## K3NbO2S2(1 1 0) surface (space group Fmm2, No. 42), thickness t = 17.2 Å
HISS results
calculated minimum direct energy gap: 4.258 eV

## ordered Hf0.8Ti0.2S1.2Se0.8 (space group P3m1, No. 156)
r²SCAN+D3(BJ) results
calculated minimum direct energy gap: 0.505 eV

## ordered ZnInAsSe0.5S0.5 (space group Pm, No. 6), shear strain of +2.25% between the [100] and [010] directions
HSE06 hybrid DFT results
calculated minimum direct energy gap: 0.942 eV
median optical excitation energy: 5.195 eV

## PN2F5 (space group P1, No. 1), at 3 gigapascals
HSE06+D3(BJ) results
calculated minimum direct energy gap: 10.18 eV

## Pb2InO3F (space group P4/nmm, No. 129)
vdW-DF3-opt1 results
calculated minimum direct energy gap: 2.152 eV

## ZnIn4P4S (space group R3m, No. 160)
HSE06 hybrid DFT results
calculated minimum direct energy gap: 1.358 eV

## gamma-tellurium dioxide, -2.4% [100] uniaxial strain
revPBE0 results
calculated minimum direct energy gap: 5.231 eV
measured: unstrained TeO2 (alpha-TeO2 (paratellurite), P41212): smallest direct gap = 3.79 eV (powder, diffuse reflectance spectroscopy)

## K2CdSnS4 (space group I-42m, No. 121), +1.5% equibiaxial strain in (110), other strain components zero
r2SCAN meta-GGA results
calculated minimum direct energy gap: 2.629 eV

## ordered Mg0.5Zn1.5PbTe3 (space group Pmm2, No. 25)
DFT (PBEsol) results
calculated minimum direct energy gap: 0.824 eV

## Ba5Bi2OSe (space group P4/mmm, No. 123)
M06-SX results
calculated minimum direct energy gap: 0.942 eV

## ordered Hf0.5Zr0.5O2 (space group P-421m, No. 113), same cell size and shape as HfTiO4
DD-RSH-CAM results
calculated minimum direct energy gap: 6.902 eV

## SrPbSO6 (space group P312)
HISS+SOC results
calculated minimum direct energy gap: 4.366 eV

## ordered Sn0.5Ge0.25Si0.25 (space group C2, No. 5)
HSEsol results
calculated minimum direct energy gap: 0.516 eV

## InGa2Al3As6 (space group P3m1), +0.8% uniaxial strain along [11-20]
AK13 results
calculated minimum direct energy gap: 1.387 eV

## zinc selenide, ε = +3% along [111], all other strain components zero
GLLB-SC results
calculated minimum direct energy gap: 2.041 eV
measured: ZnSe (F-43m): band gap = 2.7 eV (p-type)

## CH4N2Te (space group Pnma, No. 62)
optB88-vdW results
calculated minimum direct energy gap: 2.778 eV